First-principles data

formula & space group & case & expt. & functional & result \\
\hline
α-PbO2-type GeO2 & Pbcn & - & GeO2 (P42/mnm): volume = 9.26 Å³/atom (diffraction) & GGA-PBEsol & V/N 9 Å^3/atom \\
Ti$_{4}$Ni$_{3}$Pd & R-3m & - & - & r²SCAN & density of states at the Fermi level 1.07 per eV per atom \\
SrRuO3 & C2/m & at 300 K & - & r²SCAN & upper cut-off frequency enclosing 50% of the integrated spectral thermal conductivity κ(ω) 79 1/cm; upper cut-off frequency enclosing 90% of the integrated spectral thermal conductivity κ(ω) 216 1/cm \\
Hf$_{6}$Rh$_{7}$Al$_{16}$ & Fm-3m & - & - & r²SCAN & C$_{11}$ 224 GPa; C$_{12}$ 125 GPa; C$_{44}$ 102 GPa \\